We ran r2SCAN meta-GGA on Al4ScTi2 (I4/mmm) and found that its bulk elastic modulus is 105 GPa.
We ran PBEsol+D3 on Te incorporated on the Sb sublattice (Te_Sb) in Rb2Sb2Sn (C2/c) (1/12 substitution) and found that its calculated maximum bandgap in the neighbourhood of the Fermi energy is 0.344 eV and its calculated HOMO-LUMO gap is 0.000 eV.
When CrIn2Ni9 (P4/mmm) is calculated with r2SCAN meta-GGA, the shear modulus G is 81.2 GPa, the tensile modulus is 212 GPa, the Poisson's ratio is 0.30, the density is 9.31 g/cm^3, the K is 180 GPa and the A^U is 0.83.
When AgAu2Sb (Pmc2_1) is calculated with r2SCAN meta-GGA, the R at λ = 450 nm is 64 %, the R at λ = 550 nm is 69 %, the R at λ = 633 nm is 73 % and the R at λ = 650 nm is 73 %.
We ran DFT (PBEsol) on C3Mo2Zr2 (R-3m) and found that its bulk elastic modulus is 258 GPa.
When FeGa2MoRu3Sc (Cmme) (double counting: fixed, bands: pbesol, kelvin: 600) is calculated with PBEsol+DMFT at 600 K with a fixed double counting, paramagnetic, the paramagnetic DMFT band gap is 0.0 eV, the DMFT quasiparticle mass enhancement m*/m_b is 1.46, the γ_DMFT per f.u. is 20.0 mJ/(mol K²), the largest persistent on-site moment along one axis in the paramagnetic DMFT solution is 0.71 Bohr magnetons and the highest DMFT-calculated instantaneous local moment along the quantization axis is 1.88 Bohr magnetons.
We ran r2SCAN+D3(BJ)-ATM on BaSrHf2O6 (R3) and found that its average volume per atom is 15.3 Å³ per atom.
We ran DFT (PBEsol) on InNbO4 (P2/c) (at 2 GPa) (remark: without LO-TO splitting) and found that its highest optical phonon frequency at Γ is 799 cm-1. Experiment gives InNbO4 (P2/c) at ambient pressure a highest zone-centre phonon of 817 cm⁻¹ (powder, Raman spectroscopy).
When NaBiTeS (R3m) is calculated with r2SCAN shifted to the HSE06 gap + SOC, the RI (long-wavelength limit) is 3.54, the high-frequency dielectric constant is 12.5, the real part of the complex refractive index at 589 nm is 3.96, the optical anisotropy Δn in the long-wavelength limit is 0.522, the Δn at 589 nm is 0.111 and the direct absorption edge (α = 1 μm⁻¹) is 1.16 eV.
When Au4La2Nb3Ta (C222) is calculated with BLYP, the D(E) averaged from about 0.2 eV below to about 0.2 eV above E_F is 1.305 states/eV per atom.
When chalcopyrite As2GeMg (temperature: 600) is calculated with Boltzmann equation in the hybrid HSE06, the mean phonon thermal conductivity at 600 K from Boltzmann transport with the HSE06 hybrid functional is 7.06 W m⁻¹ K⁻¹, the HSE06 Boltzmann-transport lattice thermal conductivity κ_l along the poorest-conducting direction at 600 K is 6.75 W m⁻¹ K⁻¹, the κ_L,max/κ_L,min at 600 K (HSE06, BTE) is 1.14, the average phonon linewidth-to-frequency ratio at 600 K from the Boltzmann transport equation with HSE06 is 1.53 % and the κ_C/(κ_P + κ_C) at 600 K (phonon BTE, HSE06) is 2.49 %.
When PtSnSr (P2_1/c) is calculated with r2SCAN meta-GGA, the density of states at the Fermi level with spin-orbit coupling is 0.19 per eV per atom.
When Ir3S4 (C2/m) is calculated with r2SCAN meta-GGA (remark: metallic, and in good metals electrons carry most of the heat), the Pugh ratio (K/G) is 1.91, the compressional wave velocity is 5.50 km/s, the transverse sound velocity is 3.05 km/s, the average sound speed v_avg is 3.40 km/s, the Debye temperature is 401 K and the lower limit of lattice thermal conductivity is 1.0 W m⁻¹ K⁻¹.
We ran r2SCAN meta-GGA on Hf2N2Se (P6_3/mmc) and found that its effective mass of electrons is 0.44 m0.
We ran r2SCAN meta-GGA on Ca2Ga4MgZn3 (P-4m2) and found that its principal component of the electric field gradient at the calcium site is 1.29 ×10²¹ V/m², its quadrupole asymmetry parameter for calcium is 0.45, its Ca quadrupolar coupling magnitude is 1.28 MHz, its highest zero-field quadrupole resonance frequency of the Ca nuclei is 0.268 MHz, its principal component of the electric field gradient at the magnesium site is -0.64 ×10²¹ V/m² and its quadrupole asymmetry parameter for magnesium is 0.00.
When CdMg2S4Zn (I-42m) is calculated with r2SCAN meta-GGA, the average volume per atom is 22.5 Å³ per atom.
When Hf3TcRu2 (P4/mmm) is calculated with r2SCAN meta-GGA, the absorptive part of the interband relative permittivity at 3 eV is 19 and the absorptive part of the interband relative permittivity at 5 eV is 14.
We ran r2SCAN meta-GGA on the (113) surface of AgIn7Rb2 (P-4m2) and found that its work function φ is 3.27 eV.
When holes in Sc2TeSe2 (Immm) is calculated with r2SCAN + SOC (remark: The undoped crystal's own electrons and holes change the coefficient by 10 μV/K or more up to 10¹⁸ per cm³ at 900 K, and the second set's often at heavier doping and lower temperature too. Those values hang on the gap, and on giving electrons and holes the same relaxation time. r2SCAN usually makes a gap too narrow. HSE06 gives these bands a gap of 1.16 eV), the absolute Seebeck coefficient S(T = 900 K) at doping level N = 1e+18 cm⁻³ is 353 μV K⁻¹, the absolute Seebeck coefficient S(T = 900 K) at doping level N = 1e+19 cm⁻³ is 352 μV K⁻¹, the absolute Seebeck coefficient S(T = 900 K) at doping level N = 1e+20 cm⁻³ is 201 μV K⁻¹ and the absolute Seebeck coefficient S(T = 900 K) at doping level N = 1e+21 cm⁻³ is 102 μV K⁻¹.
We ran r2SCAN meta-GGA on NiPd5Au6 (Immm) and found that its largest local spin moment inside an integration sphere is 1.10 Bohr magnetons.
When Sn4O7F (Imm2) is calculated with r2SCAN meta-GGA, the polarization contrast in reflectance at 633 nm is 3 points, the mean interband contribution to Im ε between 800 and 2500 nm is 0.3, the mean absorption cross section per unit volume of a small sphere in water at wavelengths from 700 to 1350 nm is 37.6 μm² per μm³ and the mean absorption cross section per unit volume of a small sphere in water at wavelengths from 400 to 700 nm is 2.5 μm² per μm³.
We ran r2SCAN meta-GGA on Hf2Rh3Zr (P4/mmm) and found that its shortest Hf–Rh bond length is 2.72 angstrom and its shortest Zr–Rh bond length is 2.97 angstrom.
When LiO4ScTi (Imma) is calculated with r2SCAN meta-GGA, the principal component of the electric field gradient at the lithium site is 0.057 ×10²¹ V/m², the quadrupole asymmetry parameter for lithium is 0.77, the Li quadrupolar coupling magnitude is 0.055 MHz, the highest zero-field quadrupole resonance frequency of the Li nuclei is 0.030 MHz, the principal component of the electric field gradient at the scandium site is -3.48 ×10²¹ V/m² and the quadrupole asymmetry parameter for scandium is 0.57.
We ran r2SCAN+U on FeO5Sr2Y (Cmc2_1) (absolute temperature 600 K) and found that its frequency at which the normalised accumulated lattice thermal conductivity for 100 nm crystallites reaches 50% is 73 cm-1 and its frequency at which the normalised accumulated lattice thermal conductivity for 100 nm crystallites reaches 90% is 259 cm-1.